formula	symmetry	system	method	volume per atom [Å3/atom]	measured
Ba$_3$Cr$_2$O$_8$ (barium chromate(V))	No. 5	-	r2SCAN+U	16	Ba3Cr2O8 (R-3m): volume = 15.74 Å³/atom (diffraction)
Ti4ZnRh	P4/nmm	at 4 GPa	PET-MAD-S 1.6 (machine-learned potential)	15	-
UTl3Cl6	No. 14	-	r2SCAN+U	33	-
SrCu$_2$In$_3$	No. 63	-	r2SCAN	22	-
hexagonal trilithium phosphide	-	-	LDA	14	volume = 14.63 Å³/atom (167 K, diffraction)
In$_4$SnS$_4$	No. 205	-	PBEsol	26	-
La$_3$AgIn$_2$Se$_8$	No. 122	-	r2SCANh	28	-
YNbO$_4$ (yttrium orthoniobate)	No. 141	-	MACE-MPA-0 (machine-learned potential)	15	YNbO4 (C2/c): volume = 12.22 Å³/atom (diffraction)
Sb$_2$TeSe$_2$	No. 164	-	r2SCAN+rVV10	29	Sb2TeSe2 (R3m): volume = 28.79 Å³/atom (diffraction)
La2Ni4Sb3As	P-4m2	-	r2SCAN	20	-
TiFeCoAl	F-43m	-	r2SCAN	12	-
LaYPd3	Cmcm	-	r2SCAN	23	-